Calculated properties

With PBEsol+U, we obtain for anti-CdI2-type Ti2O [P-3m1] (+2% uniaxial strain along [1-100]) a minimum optical phonon frequency ω_min at the Γ point (imaginary modes negative) of 169.1 cm-1. Calculations on rubidium sodium strontium bromide (RbNaSrBr4) [P21/m] with r2SCAN+rVV10 shifted to the HSE06 gap yield a threshold energy for direct absorption of 1 per micrometer of 5.21 eV, a computed absorption threshold measured from the band-gap energy of 0.10 eV, a threshold energy for direct absorption of 10 per micrometer of 6.33 eV, an α_dir(589 nm) of 0.00 per μm and a η_max of an ideal 0.5 μm thick solar cell (direct transitions only) of 0.0 %. Calculations on gadolinite-(Y) (Y2Be2FeSi2O10) (at 300 K) with r2SCAN+U yield a lattice thermal conductivity along the a axis within a single 100 nm grain of 4.3 W/m·K, a single-grain lattice thermal conductivity κl (b axis, 100 nm grain) of 4.0 W/m·K and a lattice contribution to the thermal conductivity along c within one grain of size 100 nm of 4.6 W/m·K. Calculations on manganese cobalt silicide (Mn3CoSi) [P213] with r2SCAN (remark: doubtful) yield an isotropic shear modulus μ (Hill approximation) of 79.09 GPa, a Young's modulus (Voigt–Reuss–Hill average) of 202.7 GPa, an elastic constant C11 of 247.2 GPa, an elastic constant C12 of 107.9 GPa, an elastic constant C44 of 86.08 GPa and a νH of 0.281. With r2SCAN+rVV10 with HSE06 band edges, we obtain for La on Ge's site in Ge4Se3S [P-1] (site 2i at 0.24 0.87 0.38) (remark: further charges may be stable) a donor level (+1/0) above Ev of 1.44 eV and a donor level (+1/0) below Ec of 0.01 eV. Calculations on titanium nickel sulfide (Ti6NiS2) [P-62m] with r2SCAN yield an enthalpy of formation of -0.9 eV per atom. With r2SCAN, we obtain for ZrSiTe [P4/nmm] a relative increase in electrical resistivity with temperature at 300 K of 0.39 % per K, an electrical resistivity at 77 K of 2.0 μΩ·cm, an electrical resistivity ρ at 300 K of a 8 nm wire oriented along the most favourable of the three axes of 35 μΩ·cm, a 300 K current-weighted mean free path of conduction electrons of 15 nm, a Drude scattering time τ at 300 K of 21 fs and an electronic thermal conductivity from the Wiedemann–Franz law at 300 K of 38 W/m·K. Calculations on ordered Ga0.25Al0.75As0.5Sb0.5 [P3m1] with HISS+SOC yield a computed band gap Eg of 0.5 eV. Calculations on tantalum sulfide (TaS3) [C2/m] with r2SCAN+rVV10 yield a DOS at the Fermi level (SOC included) of 0.10 per eV per atom and a cohesive energy with SOC of 5.22 eV per atom. With HSE06, we obtain for barium aluminum sulfide (BaAl2S4) [I422] a minimum optical phonon frequency ω_min at the Γ point (imaginary modes negative) of 47.79 cm-1. With r2SCAN, we obtain for V2Ga3Al4 intermetallic [C2/m] a CIELAB lightness L* of 80, a CIELAB a* of 0.00, a yellowness (b*) of 1 and a C*ab of 1. With HSE06 + spin-orbit coupling, we obtain for p-type carriers in barium magnesium copper antimonide (Ba3Mg2Cu2Sb4) [P-3m1] a peak relaxation-time-normalized power factor at 600 K with S at least 100 μV K⁻¹ in absolute value of 5.0 ×10¹⁰ W/(m K² s) and a peak relaxation-time-normalized power factor at 900 K with S at least 100 μV K⁻¹ in absolute value of 13 ×10¹⁰ W/(m K² s). Experimentally, MnGa4 (Im-3m) has an ordered moment of 0.8 μB (for Mn, at 1.5 K, by neutron powder diffraction, on a polycrystal). Calculations on MnGa4 intermetallic [Im-3m] (at 4 GPa) with PBEsol yield a DOS near EF (about ±0.4 eV) of 0.417 states/eV per atom, a frequency of the highest optical mode at Γ in the computed cell of 371.6 cm-1 and a max. atomic spin moment ms of 0.938 μ_B. With r2SCAN, we obtain for USeF [P-6m2] an enthalpy of formation of -2.7 eV per atom. With r2SCAN, we obtain for calcium bismuth oxide (Ca4Bi2O9) [R-3c] an incompressibility of 87 GPa. With r2SCAN+rVV10 with HSE06 band edges, we obtain for a substitutional F impurity at the S site in barium titanium sulfide (Ba2TiS4) [Pnma] (site 4c at 0.19 0.25 0.4, in the growth that favours it most) (remark: further charges may be stable) an E_form (EF at midgap) of 0.50 eV. With r2SCAN, we obtain for CdGa2TeO6 [C2/c] a volume of 13 A^3/atom. With r2SCAN+U, we obtain for indium chromium molybdenum oxide (InCrMo2O8) [P-3m1] a net magnetic moment μ of 0.0 μB per atom. Calculations on MoCo2Al intermetallic [P4/mmm] with HSE06 (remark: doubtful: it includes the strain energy of another functional's geometry) yield an enthalpy of formation of 0.0 eV per atom. Calculations on Pb5Ga2Cl12 [C2/m] with r2SCAN+rVV10 yield a ⟨q_Bader⟩(Pb) of 1.36 e, a ⟨q_Bader⟩(Ga) of 0.71 e and a ⟨q_Bader⟩(Cl) of -0.69 e. With r2SCAN+U, we obtain for potassium cerium manganese oxide (K2CeMnO4) [P2/m] an electric field gradient Vzz at Mn of 3.03 ×10²¹ V/m², an electric field gradient asymmetry η at the manganese nucleus of 0.42, a magnitude of the Mn quadrupole coupling constant of 24.2 MHz and a position of the highest-frequency peak in the manganese NQR spectrum of 7.02 MHz. Calculations on MgYScPt2 intermetallic [I-4m2] (+0.5% biaxial strain in the (001) plane) with PET-OMat-S (machine-learned potential) yield a volume of 21 A^3/atom. Calculations on Y6NiIn2 intermetallic [P-62m] with r2SCAN yield a ⟨q_Bader⟩(Y) of 1.22 e, a ⟨q_Bader⟩(Ni) of -2.85 e and a ⟨q_Bader⟩(In) of -2.24 e. Calculations on AuSn3Sb2 [Immm] with r2SCAN+rVV10 yield an Au 5d electron count per atom (filled states) of 9.7, a centroid of the occupied Au 5d PDOS (EF = 0) of -4.49 eV, a Sn 5s electron count per atom (filled states) of 1.7, a centroid of the occupied Sn 5s PDOS (EF = 0) of -6.76 eV, a Sn 5p electron count per atom (filled states) of 2.4 and a centroid of the occupied Sn 5p PDOS (EF = 0) of -3.55 eV. Calculations on vanadium bromide (VBr3) [P-1] with r2SCAN+U+rVV10 yield a mean V spin moment together with the spin it induces in its surroundings of 2 μ_B. With r2SCAN, we obtain for copper protactinium fluoride (Cu2PaF8) [I-42m] an enthalpy of formation of -2.9 eV per atom. With PBEsol, we obtain for a substitutional Zr impurity at the W site in TaWGeSi3 [P4mm] (1 in 4) a DOS near EF (about ±0.4 eV) of 0.267 states/eV per atom. With HSE06, we obtain for YZrCu2Al2 intermetallic [P-6m2] an incompressibility of 92 GPa. With r2SCAN, we obtain for strontium lanthanum zinc oxide (SrLa2ZnO5) [Ccce] a volume of 15 A^3/atom. With r2SCAN, we obtain for yttrium manganese platinum germanide (Y2MnPt3Ge4) [P-4m2] an incompressibility of 130 GPa. With r2SCAN+rVV10, we obtain for titanium aluminum carbide (Ti2AlC) [R-3m] (-1.5% biaxial strain in the (11-20) plane) a volume of 14 A^3/atom. Calculations on holes in Er2NiAs2 [P63/mmc] with HSE06 yield a Seebeck coefficient at 600 K and a carrier concentration of 1e+18 cm⁻³ of -20 uV/K, a Seebeck coefficient at 600 K and a carrier concentration of 1e+19 cm⁻³ of -20 uV/K, a Seebeck coefficient at 600 K and a carrier concentration of 1e+20 cm⁻³ of -18 uV/K and a Seebeck coefficient at 600 K and a carrier concentration of 1e+21 cm⁻³ of -1 uV/K.